Task: give the experimental result for Co(SiP)3 (P21, powder, diffuse reflectance).
Answer: band gap 1.46 eV

Q: What band gap has been measured for Sr0.93La0.07TiO3 (Pm-3m, diffuse reflectance)?
A: 3.15 eV.

Task: give the experimental result for Zn1.007Te0.945Sb0.049 (F-43m, film, optical transmission).
Answer: band gap 2.13 eV

Q: What band gap has been measured for CrGeTe3 (R-3, ARPES)?
A: 0.38 eV.